Ag2HgGeS3Te (Cm), +3% biaxial strain in the (001) plane, other dimensions held by evGW0@r²SCAN (remark: doubtful) -> calculated band gap 0.58 eV
NiC2N4H2 (Pnnm) by HSE -> calculated band gap 3.94 eV
NbAs2 (C2/m), +1% biaxial strain in the (001) plane by HSE -> calculated band gap 0.00 eV; vs measured: unstrained NbAs2 (C2/m): band gap 0 eV (a metal, no gap)
ZrSnSi (C2/c) by r²SCAN -> calculated band gap 0.00 eV
Ti5Mo4In (P4/mmm) by r²SCAN -> calculated band gap 0.00 eV
Ga23Si2As12P11 (P3m1) by DD-RSH-CAM with spin-orbit coupling -> calculated band gap 0.75 eV
BaTl2 (Imma) by r²SCAN -> calculated band gap 0.00 eV
PdTeO3 (P21/m), +1% biaxial strain in the (001) plane, other dimensions held by evGW0@r²SCAN -> calculated band gap 2.10 eV
Y2FeRuO7 (Imma) by HSE -> calculated band gap 0.83 eV
InS (Pbca) by HSE -> calculated band gap 2.39 eV; vs measured: InS (orthorhombic, Pnnm): band gap 2.07 eV (4.2 K)
TiTcO4 (Cmmm) by HSE -> calculated band gap 1.93 eV
Y2Rh9B6 (P6/mmm) by r²SCAN -> calculated band gap 0.00 eV
CsCdAuS2 (Cmme), on the r2SCAN+rVV10 structure by QSGW -> calculated band gap 4.23 eV; vs measured: CsCdAuS2 (orthorhombic): band gap 3.06 eV
La2Y4Li5Ag (I4/mmm) by GGA-PBEsol -> calculated band gap 0.00 eV
Mg2CdWO6 (R3) by HSE -> calculated band gap 4.24 eV
CrN2 (P-6m2) by ωB97X -> calculated band gap 3.92 eV